{"compound": "AlGa3P2Sb2", "space_group": "C2, monoclinic", "method": "PET-OMAD-S+D3(BJ) (machine-learned potential)", "polycrystalline longitudinal elastic wave velocity v_l [km/s]": 4.903, "transverse elastic wave velocity in the polycrystal [km/s]": 2.750, "elastic Debye temperature θ_D [K]": 319.6}
{"compound": "CeAgAs2", "space_group": "P4/nmm, tetragonal", "method": "DFT-LDA", "average DOS within approximately ±0.2 eV of the Fermi level [states/eV per atom]": 2.075, "degree of spin polarisation around E_F [%]": 45.09, "max. atomic spin moment m_s [Bohr magnetons]": 0.238, "lab value": "CeAgAs2 (orthorhombic HfCuSi2 derivative, Pbcm): ordered moment = 1 μB (powder, for Ce, neutron diffraction)"}